DFT results

compound & symmetry & system & lab value & functional & theoretical band gap [eV] \\
\hline
RuGe & Pm-3m & - & RuGe (B20 cubic, P213): band gap = 0.15 eV (ceramic, electrical resistivity) & hybrid DFT (HSE06) & 0.0 \\
RhClI2 & C2/m & - & - & DD-PBE0 & 2.0 \\
La4Ti3O12 & R-3 & +1.5% biaxial strain in the (0001) plane & unstrained La4Ti3O12 (R-3): band gap = 3.95 eV (powder, diffuse reflectance onset) & DFT (r2SCAN) & 3.3 \\
CuNiS2 & P63/mmc & - & - & PBEsol+DMFT & 0.0 \\
NaBaI₃ & P2₁/c, no. 14 & - & - & hybrid DFT (HSE06) & 4.7 \\
VPtSi & P6₃/mmc, no. 194 & - & - & hybrid DFT (HSE06) & 0.0 \\
C₁₃H₈ClNO₄ & Cc, no. 9 & - & - & r2SCAN+rVV10 & 2.5 \\
Mo2Ru3Ag2Rh & Amm2 & - & - & hybrid DFT (HSE06) & 0.0 \\
La₁₂Co₆Ag & Im3̄, no. 204 & - & - & DFT (r2SCAN) & 0.0 \\
AgLiIn₂Se₄ & I4̄, no. 82 & cell parameters taken from NaLiIn₂Se₄ & - & DD-r2SCANH & 2.0 \\
orthorhombic GeS & Pnma, no. 62 & +4.5% shear, axes [010] and [100] & unstrained GeS (Pnma): band gap = 1.65 eV & DD-RSH-CAM & 1.7 \\
CoCu₈ & I4/mmm, no. 139 & - & - & hybrid DFT (HSE06) & 0.0 \\
TlAlO₂ & Pna2₁, no. 33 & - & - & hybrid DFT (HSE06) & 3.6 \\
NbV₂Se₄S₂ & P3m1, no. 156 & - & - & hybrid DFT (HSE06) & 0.0 \\
MnCrVO₆ & P2₁, no. 4 & - & - & r2SCAN+U & 0.8 \\
Sc₃Au₂Al & P4/mmm, no. 123 & - & - & DFT (r2SCAN) & 0.0 \\